{"formula": "KTaO3", "sg": "Pm-3m", "case": "temperature: 300", "xc": "r2SCAN", "r2SCAN Boltzmann-transport lattice thermal conductivity κl along the best-conducting direction at 300 K [W m⁻¹ K⁻¹]": 9.43, "average lattice thermal conductivity κL at 300 K without isotope scattering (Boltzmann transport equation, r2SCAN) [W m⁻¹ K⁻¹]": 9.48, "four-phonon scattering rate of heat-carrying phonons normalized to their total rate at 300 K (Boltzmann equation, r2SCAN functional) [%]": 26.6, "thermal-conductivity-weighted median phonon mean free path at 300 K from r2SCAN BTE calculations [nm]": 5.7, "κL along a at 300 K (BTE, r2SCAN) [W m⁻¹ K⁻¹]": 9.43, "component of the lattice thermal conductivity tensor along b at 300 K (DFT-r2SCAN, BTE) [W m⁻¹ K⁻¹]": 9.43, "lab value": "thermal conductivity = 13.1 W/(m K) (300 K)"}